Calculations on Ag₂CdS₃SeSn (space group Cm, #8) with HSE06 yield a min. optical phonon freq. at Γ (imag. as negative) of 39.31 1/cm. Calculations on Nb₂PtZn₃ (space group P6₃/mmc, #194) with r2SCAN yield a bulk modulus K of 183 GPa. Calculations on AsGa₄P₂Sb (space group P4̄2m, #111) with PBEsol (remark: doubtful: the gap is so narrow that the bands may be inverted) yield a directional harmonic mean hole mass ⟨1/mh*⟩⁻¹ of 0.081 m0. With r2SCAN+U, we obtain for Ca₃MnO₆Zn (space group R3̄c, #167) (at 600 K) a 50% quantile of the κL-weighted phonon frequency distribution for a 100 nm grain size of 90 1/cm and a 90% quantile of the κL-weighted phonon frequency distribution for a 100 nm grain size of 401 1/cm. Calculations on Cd₂Cl₆Zn (space group C2/c, #15) with r2SCAN+rVV10 yield a ΔHf of -1.37 eV per atom. With r2SCAN, we obtain for Ba3Mn3O7 (space group C2/c) a largest atomic magnetic moment of 3.02 μ_B, a magnetization of 0.00 T and an energy gain of the FM state over the most stable alternative spin configuration of -96.7 meV per magnetic atom. With r2SCAN, we obtain for Ba₂PdSr₃ (space group Immm, #71) (-0.8% biaxial strain in the (001) plane) a length of lattice vector a of 4.466 Å, a lattice parameter b of 5.998 Å, a cell length c of 22.64 Å, a mass density of 3.526 g/cc, an average nearest-neighbor distance ⟨dNN⟩ of 3.487 Å and a shortest Ba–neighbor distance in the first coordination shell of 4.421 Å. Calculations on double perovskite Ba₂MgO₆W with r2SCAN yield a cell volume per atom of 13.3 Å³ per atom. Experimentally, it has a volume of 13.35 Å³/atom (diffraction). With r2SCAN with HSE06 band edges, we obtain for Cu vacancy in Cu2ZnSnS4 (space group I-4) (site 2c at 0 0.5 0.25, in the growth that favours it most) a ΔEf(q = 0) with the Fermi energy at the VBM of 1.05 eV and a ΔEf(q = -1) with the Fermi energy at the VBM of 1.10 eV. With PBEsol, we obtain for MnSn₂ (space group I4/mcm, #140) a DOS within ~0.2 eV of EF of 0.530 states/eV per atom, a near-EF spin polarization of -32.06 % and a maximum spin magnetic moment on a single atom of 2.253 μ_B. In the lab, it shows an ordered moment of 2.33 μB (for Mn). Calculations on Ca₂Ir₄Si₃Ta (space group P4̄m2, #115) with r2SCAN yield a cell volume per atom of 17.5 Å³ per atom. Calculations on MoTa₂Zn (space group P4/mmm, #123) with r2SCAN yield an unscreened intraband plasma energy of 3.61 eV, a lowest plasmon energy of 21.38 eV, an αs (opaque sample) of 42 %, a daylight transmission at 10 nm thickness of 18 %, a width of the hyperbolic region of 0.00 eV and an average interband ε₂ between 800 and 2500 nm of 37.